Computed values

Within PBEsol+DMFT at 600 K, paramagnetic, orthorhombic SrTcO<sub>3</sub> (double counting: following, bands: pbesol, kelvin: 600) is found to have a paramagnet's gap by DMFT of 0.9 eV, a paramagnet's largest lasting local moment along one axis by DMFT of 2.53 μB and a largest instantaneous local moment along one axis by DMFT of 2.776 μB. Fe3Co5 (space group Cmmm) was studied in r²SCAN+DMFT at 600 K with a fixed double counting, paramagnetic, where its paramagnet's gap by DMFT equals 0.0 eV, its largest instantaneous local moment along one axis by DMFT equals 2.61 μB and its paramagnet's largest lasting local moment along one axis by DMFT equals 2.29 μB. Within r²SCAN+DMFT at 600 K with a fixed double counting, paramagnetic, MnFe<sub>4</sub>SiB<sub>2</sub> (space group I4/mcm) (double counting: fixed, bands: r2scan, kelvin: 600) is found to have a paramagnet's gap by DMFT of 0.0 eV, a paramagnet's largest lasting local moment along one axis by DMFT of 1.43 μB and a largest instantaneous local moment along one axis by DMFT of 2.32 μB. Ni<sub>4</sub>Pd<sub>11</sub>In (space group I4/mmm) (double counting: fixed, kelvin: 600) was studied in PBEsol+DMFT at 600 K with a fixed double counting, paramagnetic, where its paramagnet's gap by DMFT equals 0.0 eV, its paramagnet's largest lasting local moment along one axis by DMFT equals 0.80 μB and its largest instantaneous local moment along one axis by DMFT equals 1.06 μB. Within PBEsol+DMFT at 600 K with a fixed double counting, paramagnetic, Ti<sub>4</sub>Mn<sub>2</sub>Ge<sub>5</sub> (space group Ibam) (double counting: fixed, bands: pbesol, kelvin: 600) is found to have a paramagnet's gap by DMFT of 0.0 eV, a lasting local moment by DMFT of 2.09 μB and an instantaneous local moment by DMFT of 2.73 μB. Ti<sub>4</sub>VN<sub>4</sub> (space group I4/m) (double counting: fixed, bands: pbesol, kelvin: 600) was studied in PBEsol+DMFT at 600 K with a fixed double counting, paramagnetic, where its paramagnet's gap by DMFT equals 0.0 eV, its mass enhancement by DMFT equals 1.43, its electronic heat capacity coefficient γ by DMFT, per formula unit equals 21.4 mJ/(mol K²), its paramagnet's largest lasting local moment along one axis by DMFT equals 0.66 μB and its largest instantaneous local moment along one axis by DMFT equals 1.935 μB. L12 Fe3Ni (space group Pm-3m) (double counting: fixed, bands: r2scan, kelvin: 600) was studied in r²SCAN+DMFT at 600 K with a fixed double counting, paramagnetic, where its paramagnet's gap by DMFT equals 0.0 eV. orthorhombic CoTe<sub>2</sub> (space group Pnnm) (j: 0.4, double counting: fixed, bands: r2scan, kelvin: 600) was studied in r²SCAN+DMFT at 600 K with J = 0.4 eV and a fixed double counting, paramagnetic, where its paramagnet's gap by DMFT equals 0.0 eV, its paramagnet's largest lasting local moment along one axis by DMFT equals 0.35 μB and its largest instantaneous local moment along one axis by DMFT equals 1.30 μB. Measurements on CoTe2 (Pnnm) find a band gap of 0 eV (a metal, no gap). Y6Fe3Ni (space group Amm2) (double counting: fixed, bands: r2scan, kelvin: 600) was studied in r²SCAN+DMFT at 600 K with a fixed double counting, paramagnetic, where its paramagnet's gap by DMFT equals 0.0 eV. Within PBEsol+DMFT at 600 K, paramagnetic, Cu<sub>4</sub>Mn<sub>3</sub>FeIn<sub>8</sub>O<sub>20</sub> (space group Pmm2) (double counting: following, kelvin: 600) is found to have a paramagnet's gap by DMFT of 0.9 eV, a paramagnet's largest lasting local moment along one axis by DMFT of 4.68 μB and a largest instantaneous local moment along one axis by DMFT of 4.71 μB. Ca<sub>3</sub>RuO<sub>6</sub> (space group R-3) (double counting: following, kelvin: 600) was studied in r²SCAN+DMFT at 600 K, paramagnetic, where its paramagnet's gap by DMFT equals 0.0 eV, its paramagnet's largest lasting local moment along one axis by DMFT equals 2.02 μB and its largest instantaneous local moment along one axis by DMFT equals 2.42 μB. Within r²SCAN+DMFT at 600 K with a fixed double counting, paramagnetic, YFeOs (space group Imma) (double counting: fixed, kelvin: 600) is found to have a paramagnet's gap by DMFT of 0.0 eV. Within PBEsol+DMFT at 600 K with a fixed double counting, paramagnetic, Zr<sub>2</sub>Fe<sub>3</sub>Si (space group P6<sub>3</sub>/mmc) is found to have a paramagnet's gap by DMFT of 0.0 eV, a mass enhancement by DMFT of 2.51, an electronic heat capacity coefficient γ by DMFT, per formula unit of 96.2 mJ/(mol K²), a largest instantaneous local moment along one axis by DMFT of 2.03 μB and a paramagnet's largest lasting local moment along one axis by DMFT of 1.05 μB. TaFeB (space group P-62m) (double counting: fixed, kelvin: 600) was studied in r²SCAN+DMFT at 600 K with a fixed double counting, paramagnetic, where its paramagnet's gap by DMFT equals 0.0 eV. Within PBEsol+DMFT at 600 K with U = 3 eV and a fixed double counting, paramagnetic, Zr<sub>3</sub>Cu<sub>3</sub>O (space group Fd-3m) (u: 3.0, double counting: fixed, bands: pbesol, kelvin: 600) is found to have a paramagnet's gap by DMFT of 0.0 eV, a mass enhancement by DMFT of 1.00, an electronic heat capacity coefficient γ by DMFT, per formula unit of 11.9 mJ/(mol K²), a paramagnet's largest lasting local moment along one axis by DMFT of 0.01 μB and a largest instantaneous local moment along one axis by DMFT of 0.50 μB. Within PBEsol+DMFT at 600 K with J = 0.1 eV and a fixed double counting, paramagnetic, Cs<sub>2</sub>MgNbTe<sub>4</sub> (space group I-42m) (j: 0.1, double counting: fixed, bands: pbesol, kelvin: 600) is found to have a paramagnet's gap by DMFT of 0.0 eV, a mass enhancement by DMFT of 1.38, an electronic heat capacity coefficient γ by DMFT, per formula unit of 17.3 mJ/(mol K²), a paramagnet's largest lasting local moment along one axis by DMFT of 0.54 μB and a largest instantaneous local moment along one axis by DMFT of 1.65 μB. Within r²SCAN+DMFT at 600 K, paramagnetic, Nb<sub>2</sub>VO<sub>3</sub> (space group P4/mmm) (double counting: following, bands: r2scan, kelvin: 600) is found to have a paramagnet's gap by DMFT of 0.0 eV, a lasting local moment by DMFT of 1.49 μB and an instantaneous local moment by DMFT of 2.12 μB. Within r²SCAN+DMFT at 600 K with a fixed double counting, paramagnetic, Fe<sub>6</sub>CoGe (space group R-3m) (double counting: fixed, bands: r2scan, kelvin: 600) is found to have a paramagnet's gap by DMFT of 0.0 eV, a paramagnet's largest lasting local moment along one axis by DMFT of 2.30 μB and a largest instantaneous local moment along one axis by DMFT of 2.60 μB. ZnNi<sub>9</sub>O<sub>10</sub> (space group P-1) (double counting: following, bands: pbesol, kelvin: 600) was studied in PBEsol+DMFT at 600 K with no U on the anions, paramagnetic, where its paramagnet's gap by DMFT equals 2.15 eV, its paramagnet's largest lasting local moment along one axis by DMFT equals 1.84 μB and its largest instantaneous local moment along one axis by DMFT equals 1.88 μB. Nb3Mn3BeSi2 (space group P-62m) (double counting: fixed, bands: pbesol, kelvin: 600) was studied in PBEsol+DMFT at 600 K with a fixed double counting, paramagnetic, where its paramagnet's gap by DMFT equals 0.0 eV, its mass enhancement by DMFT equals 2.58, its electronic heat capacity coefficient γ by DMFT, per formula unit equals 27.9 mJ/(mol K²), its paramagnet's largest lasting local moment along one axis by DMFT equals 1.43 μB and its largest instantaneous local moment along one axis by DMFT equals 2.47 μB. Cr<sub>2</sub>VTe<sub>4</sub> (space group C2/m) was studied in r²SCAN+DMFT at 600 K with a fixed double counting, paramagnetic, where its paramagnet's gap by DMFT equals 0.0 eV, its instantaneous local moment by DMFT equals 3.56 μB and its lasting local moment by DMFT equals 3.35 μB. Within r²SCAN+DMFT at 600 K with a fixed double counting, paramagnetic, W2Mn3Si (space group P63/mmc) (double counting: fixed, kelvin: 600) is found to have a paramagnet's gap by DMFT of 0.0 eV. Within r²SCAN+DMFT at 600 K with a fixed double counting, paramagnetic, Nb4VTe4 (space group Cm) (double counting: fixed, bands: r2scan, kelvin: 600) is found to have a paramagnet's gap by DMFT of 0.0 eV, a paramagnet's largest lasting local moment along one axis by DMFT of 1.11 μB and a largest instantaneous local moment along one axis by DMFT of 2.08 μB. Within PBEsol+DMFT at 600 K with a fixed double counting, paramagnetic, Nb3Cr3C (space group Fd-3m) is found to have a paramagnet's gap by DMFT of 0.0 eV, a mass enhancement by DMFT of 1.19, an electronic heat capacity coefficient γ by DMFT, per formula unit of 4.6 mJ/(mol K²), a largest instantaneous local moment along one axis by DMFT of 2.06 μB and a paramagnet's largest lasting local moment along one axis by DMFT of 0.23 μB. MnFe<sub>5</sub>Co<sub>6</sub> (space group Immm) was studied in r²SCAN+DMFT at 600 K with a fixed double counting, paramagnetic, where its paramagnet's gap by DMFT equals 0.0 eV, its instantaneous local moment by DMFT equals 3.483 μB and its lasting local moment by DMFT equals 3.25 μB. Nb<sub>5</sub>Co<sub>3</sub> (space group Im-3m) (double counting: fixed, bands: pbesol, kelvin: 600) was studied in PBEsol+DMFT at 600 K with a fixed double counting, paramagnetic, where its paramagnet's gap by DMFT equals 0.0 eV, its mass enhancement by DMFT equals 2.27, its electronic heat capacity coefficient γ by DMFT, per formula unit equals 66.2 mJ/(mol K²), its paramagnet's largest lasting local moment along one axis by DMFT equals 0.86 μB and its largest instantaneous local moment along one axis by DMFT equals 1.75 μB. Within r²SCAN+DMFT at 600 K with a fixed double counting, paramagnetic, Mo3Cr (space group P4/nmm) (double counting: fixed, bands: r2scan, kelvin: 600) is found to have a paramagnet's gap by DMFT of 0.0 eV, a mass enhancement by DMFT of 1.18, an electronic heat capacity coefficient γ by DMFT, per formula unit of 5.8 mJ/(mol K²), a paramagnet's largest lasting local moment along one axis by DMFT of 0.19 μB and a largest instantaneous local moment along one axis by DMFT of 1.98 μB. TiMo<sub>2</sub>Fe (space group F-43m) (double counting: fixed, kelvin: 600) was studied in PBEsol+DMFT at 600 K with a fixed double counting, paramagnetic, where its paramagnet's gap by DMFT equals 0.0 eV, its mass enhancement by DMFT equals 1.30, its electronic heat capacity coefficient γ by DMFT, per formula unit equals 7.4 mJ/(mol K²), its paramagnet's largest lasting local moment along one axis by DMFT equals 0.40 μB and its largest instantaneous local moment along one axis by DMFT equals 1.86 μB. Hf<sub>2</sub>Ta<sub>4</sub>Co<sub>6</sub>Si (space group R-3m) (double counting: fixed, bands: r2scan, kelvin: 600) was studied in r²SCAN+DMFT at 600 K with a fixed double counting, paramagnetic, where its paramagnet's gap by DMFT equals 0.0 eV, its mass enhancement by DMFT equals 1.20, its electronic heat capacity coefficient γ by DMFT, per formula unit equals 18.4 mJ/(mol K²), its paramagnet's largest lasting local moment along one axis by DMFT equals 0.10 μB and its largest instantaneous local moment along one axis by DMFT equals 1.41 μB. Li4Fe4CoAs5 (space group P4/n) (double counting: fixed, kelvin: 600) was studied in PBEsol+DMFT at 600 K with a fixed double counting, paramagnetic, where its paramagnet's gap by DMFT equals 0.0 eV, its mass enhancement by DMFT equals 2.70, its electronic heat capacity coefficient γ by DMFT, per formula unit equals 64.2 mJ/(mol K²), its paramagnet's largest lasting local moment along one axis by DMFT equals 1.10 μB and its largest instantaneous local moment along one axis by DMFT equals 2.11 μB. Within r²SCAN+DMFT at 600 K with a fixed double counting, paramagnetic, ScCo<sub>4</sub>Al<sub>8</sub> (space group I4/mmm) (double counting: fixed, bands: r2scan, kelvin: 600) is found to have a paramagnet's gap by DMFT of 0.0 eV, a mass enhancement by DMFT of 1.30, an electronic heat capacity coefficient γ by DMFT, per formula unit of 22.2 mJ/(mol K²), a paramagnet's largest lasting local moment along one axis by DMFT of 0.20 μB and a largest instantaneous local moment along one axis by DMFT of 1.32 μB. Co2Sn13 (space group P-1) was studied in PBEsol+DMFT at 600 K with a fixed double counting, paramagnetic, where its paramagnet's gap by DMFT equals 0.0 eV, its mass enhancement by DMFT equals 1.09, its electronic heat capacity coefficient γ by DMFT, per formula unit equals 14.8 mJ/(mol K²), its largest instantaneous local moment along one axis by DMFT equals 1.34 μB and its paramagnet's largest lasting local moment along one axis by DMFT equals 0.07 μB.